{"formula": "BiTeI", "sg": "P3m1", "xc": "r2SCAN with spin-orbit coupling", "r²SCAN spin-splitting energy ΔE at the VBM [meV]": 219, "αR (VBM, r2SCAN) [eV Å]": 2.56, "proportion of spin along one axis at the top of the valence band (r2SCAN meta-GGA) [%]": 50, "overall proportion of VBM spin polarization along one axis from r2SCAN [%]": 50, "CB-edge spin splitting Δc from r2SCAN [meV]": 299}
{"formula": "InAlP2", "sg": "P3m1", "xc": "PBE", "mean atomic volume [Å³/atom]": 23.5}
{"formula": "PbNbSe2", "sg": "P6_3/mmc", "xc": "PBEsol", "ρel-ph (T = 300 K, lowest-resistivity direction) [μΩ cm]": 28.54, "ratio of the largest to the smallest principal resistivity": 3.22, "phonon-limited electrical resistivity at 77 K from the Ziman formula [μΩ cm]": 7.29, "temperature coefficient of resistivity (TCR) due to electron-phonon scattering at room temperature [% per K]": 0.35, "Drude scattering time τ at room temperature [fs]": 7.7, "unscreened plasma energy ħω_p calculated with the PBEsol functional [eV]": 4.15}
{"formula": "Sr2SnSiO6", "sg": "Fm-3m", "xc": "r2SCANh", "calculated direct band gap [eV]": 3.72, "calculated band gap with SOC [eV]": 3.72, "density ρ [g/cm³]": 6.15, "E_hull (compound itself excluded from the hull) [meV per atom]": 131}
{"formula": "SrAcAlO4", "sg": "C2/m", "xc": "r2SCAN", "enthalpy of formation [eV per atom]": -3.41}
{"formula": "YCl3", "sg": "C2/m", "case": "sheet, 1 layer", "xc": "PET-OMAD-S+D3(BJ) (machine-learned potential)", "cleavage energy Ecl [J m⁻²]": 0.23}
{"formula": "ScYAlN3", "sg": "P3m1", "xc": "PET-OMAD-S (machine-learned potential)", "enthalpy of formation [eV per atom]": -1.64}
{"formula": "Li5AuN2", "sg": "P6/mmm", "xc": "r2SCAN", "⁷Li NQR frequency [MHz]": 0.298, "quadrupole coupling constant CQ of ⁷Li [MHz]": 0.596}
{"formula": "RbClO3", "sg": "R3m", "lab value": "volume 17.51 Å³/atom (diffraction)", "xc": "HSE06", "mean atomic volume [Å³/atom]": 18.8}
{"formula": "Pb2ZnSe2Te", "sg": "I4/mmm", "xc": "WC", "average DOS within approximately ±0.2 eV of the Fermi level [states/eV per atom]": 0.140}
{"formula": "CoRhAl2", "sg": "P4/mmm", "case": "(110) surface, 8.3 Å film", "xc": "PBE", "net spin moment [μB/atom]": 0.09}
{"formula": "alpha-rhombohedral B", "lab value": "B (β-rhombohedral, R-3m): hole mass 1.8 m_e", "xc": "PBEsol+D3(BJ)", "harmonic average of the effective mass of holes over crystal directions [m_0]": 0.279}
{"formula": "tetragonal GdOBr", "xc": "PBE", "enthalpy of formation [eV per atom]": -2.90}
{"formula": "cubic NaO4Cl", "sg": "F-43m", "lab value": "volume 15.88 Å³/atom (diffraction)", "xc": "r2SCAN", "mean atomic volume [Å³/atom]": 15.9}
{"formula": "PtI2Br2", "sg": "Cmmm", "xc": "rev-vdW-DF2", "enthalpy of formation [eV per atom]": -0.11}
{"formula": "GaAl", "sg": "P6_3/mmc", "xc": "PBEsol with the coupling to phonons", "electronic heat capacity coefficient γel [mJ/(mol K²)]": 3.25}